Calculated properties

| compound | symmetry | case | experiment | functional | remark | result |
|---|---|---|---|---|---|---|
| CsCuZrS3 | Cmcm, orthorhombic | - | - | r2SCAN | - | cell volume per atom 24.1 Å3/atom |
| CaMnCoSi2 | I-4m2, tetragonal | - | - | r2SCAN | - | density of electronic states at εF 0.32 per eV per atom |
| SrPtSb2 | Cmmm, orthorhombic | - | - | HSE06 | - | calculated Eg 0.00 eV |
| Ca2Ru2C3 | P21/c | - | - | r2SCAN | - | bare Drude plasma energy 2.82 eV; smallest eigenvalue of the unscreened plasma frequency tensor 2.13 eV; lowest plasmon energy 12.07 eV; solar absorptance of an opaque sample 53 %; luminous transmittance of a 10 nm thick film 29 %; width of the hyperbolic region 0.00 eV |
| amorphous Zr0.62Ti0.38O2 | - | - | - | r2SCAN with HSE06's shift | a learned potential made the glass | calculated Tauc gap 4.298 eV; n at 633 nm 2.278 |
| corundum aluminum oxide | - | Mo hopping between interstitial positions, triply positive, unpaired electrons: 3 | - | r2SCAN | 1 of the search's elastic bands or relaxations gave no result, which could hide a lower path | energy barrier for migration along [0 0 1] 3.73 eV; three-dimensional diffusion barrier (upper limit) 4.14 eV |
| MgGeP2(110) [I-42d]/AgGaS2(110) [I-42d], fit 2 | - | - | - | r2SCAN+rVV10 with HSE06 band edges | this method missed its lab check | valence band offset of MgGeP2 with respect to AgGaS2 0.55 eV; conduction band offset of MgGeP2 with respect to AgGaS2 0.37 eV |
| Ag2PdF4 | I4/mmm, tetragonal | - | - | r2SCAN | - | cell volume per atom 15.0 Å3/atom |
| La6WO12 | R-3, rhombohedral | La vacancy (V_La) | - | r2SCAN with HSE06 band edges | - | unpaired electron count at charge +3 0.00; unpaired electron count at charge +2 1; unpaired electron count at charge 0 1; unpaired electron count at charge -1 0.00; unpaired electron count at charge -2 1; unpaired electron count at charge -3 0.00 |
| chromium thiophosphate (CrPS4) | C2/m, monoclinic | - | - | r2SCAN+rVV10 | - | Vzz(Cr) -3.02 ×10²¹ V/m²; EFG asymmetry (Cr) 0.18; Cr quadrupolar coupling constant CQ (absolute value) 11.0 MHz; highest Cr NQR frequency 5.51 MHz; Vzz(P) 2.48 ×10²¹ V/m²; EFG asymmetry (P) 0.98 |
| Na2LuMoO4(PO4) | Ibca, orthorhombic | - | - | r2SCAN | - | hole effective mass along [100] 5.7 mₑ; effective mass of holes in the b direction 17 mₑ; c-axis hole mass mh,c 48 mₑ |
| Fm-3m CaO(100) on P42/mnm SnO2(100) | - | - | - | r2SCAN+rVV10 | - | interfacial work of separation 0.525 J/m²; shortest interatomic distance across the interface 2.61 Å; interface dipole -1.54 eV |
| monoclinic Sr2CaWO6 | - | - | band gap = 3.51 eV (double perovskite, powder, optical gap quoted from earlier work) | PBE+U | - | calculated Eg 3.33 eV |
| BaLaSb2Te6 | P21/c | - | - | r2SCAN+rVV10 | - | electron eff. mass (31° off the (100) normal) 0.078 mₑ; me* at 17° from [10−1] 0.74 mₑ; effective electron mass in the b direction 14 mₑ |
| Sb2SiTe4 | R-3m, rhombohedral | n-type conduction | - | HSE06 + spin-orbit coupling | - | Seebeck coefficient S at T = 900 K and doping concentration 1e+20 cm⁻³ -215 μV K⁻¹; Seebeck coefficient S at T = 900 K and doping concentration 1e+21 cm⁻³ -140 μV K⁻¹ |
| titanium nitride (TiN) | P63/mmc, hexagonal | - | TiN (NaCl type, Fm-3m): density = 5.44 g/cm³ | r2SCAN | - | crystallographic density Dx 5.206 g/cm^3; average distance from each atom to its closest neighbor 2.146 Å; lattice constant a 2.978 Å; lattice parameter c 5.140 Å; shortest distance between titanium and a neighbouring atom 2.146 Å |
| Al5InP2As4 | P3m1 | +1% uniaxial strain along [1-100] | - | TM | - | cell volume per atom 22.7 Å3/atom |
| CeCdBr6 | C2/m, monoclinic | - | - | r2SCAN+rVV10 | - | d_interlayer (bulk) 5.85 Å; shortest distance between atoms in adjacent layers 3.90 Å |
| Y6PdSi2 | P-62m, hexagonal | - | - | r2SCAN | - | reflectivity at 450 nm 44 %; reflectivity at 550 nm 40 %; reflectivity at 633 nm 42 %; reflectivity at 650 nm 43 % |
| GdNiB5O10 | P21/c | - | - | r2SCAN+U shifted to the HSE06 gap | - | static refractive index n(0) 1.77; high-frequency dielectric constant ε∞ 3.12; n(589 nm) 1.78; long-wavelength birefringence 0.041; birefringence (λ = 589 nm) 0.043; constringence 67 |
| aluminum monoxycarbide (Al2CO) | R-3m, rhombohedral | +1% biaxial strain in the (11-20) plane | - | MACE-MPA-0 (machine-learned potential) | - | elastic strain energy 2.009 meV/atom; mean in-plane stress σ∥ (positive = tensile) 3.058 GPa |
| ScIn2Ga | P4/mmm, tetragonal | - | - | r2SCAN | - | absorptive part of the interband relative permittivity at 0.5 eV 29; absorptive part of the interband relative permittivity at 0.75 eV 18; absorptive part of the interband relative permittivity at 1 eV 41; absorptive part of the interband relative permittivity at 1.25 eV 35; absorptive part of the interband relative permittivity at 1.5 eV 42; absorptive part of the interband relative permittivity at 2 eV 29 |
| Mg6Sb2PN | Fm-3m, cubic | - | - | r2SCAN | - | Bader volume averaged over Mg sites 6.3 Å^3; Bader volume averaged over Sb sites 49.8 Å^3; Bader volume averaged over P sites 34.2 Å^3; Bader volume averaged over N sites 21.6 Å^3 |
| Na4UO5 | I4/m | +2.25% uniaxial strain along [001] | - | HSE06+BSE | doubtful | Eb (lowest direct exciton) 2.228 eV; E_opt (first bright exciton) 3.093 eV |
| BaReH9 | Cmcm | - | - | r2SCAN | - | effective mass of holes in the b direction 0.76 mₑ; c-axis hole mass mh,c 1.5 mₑ; hole effective mass along [100] 1.7 mₑ |
| LaZnPO | R-3m, rhombohedral | - | - | HSE06 | - | enthalpy of formation -2.01 eV per atom |
| Er2Ni21B6 | Fm-3m, cubic | - | - | r2SCAN | - | Bader volume averaged over Er sites 12.9 Å^3; Bader volume averaged over Ni sites 10.7 Å^3; Bader volume averaged over B sites 7.3 Å^3 |
| Y3ScO6 | Cmc21, orthorhombic | n-type conduction | - | HSE06 + spin-orbit coupling | - | Seebeck coefficient S at T = 300 K and doping concentration 1e+18 cm⁻³ -675 μV K⁻¹; Seebeck coefficient S at T = 300 K and doping concentration 1e+19 cm⁻³ -477 μV K⁻¹; Seebeck coefficient S at T = 300 K and doping concentration 1e+20 cm⁻³ -280 μV K⁻¹; Seebeck coefficient S at T = 300 K and doping concentration 1e+21 cm⁻³ -96 μV K⁻¹ |
| Rb4AuHCl2 | P2/m, monoclinic | - | - | PBEsol | - | lowest q = 0 optical phonon frequency ν_opt (minus sign if imaginary) 29.88 cm⁻¹; orientationally averaged electronic relative permittivity εr,∞ 2.890; directionally averaged long-wavelength refractive index 1.700 |
| Li2ThCl8 | C2/m, monoclinic | - | - | r2SCAN + spin-orbit coupling | - | Eg (r2SCAN+SOC) 2.86 eV |
| ScTe3 | Cmcm, orthorhombic | - | - | r2SCAN+rVV10 | - | real permittivity ε′ at 633 nm -0.66; dielectric loss factor ε″ at 633 nm wavelength 11 |
| Cu3PS4 | Pmn21 | on the r2SCAN structure | - | mTASK | - | calculated Eg 1.86 eV |